First-principles data

compound & theory & volume [Å³/atom] & measured \\
\hline
anduoite (ruthenium diarsenide) & HSE06 & 16.5 & volume 16.61 Å³/atom (diffraction) \\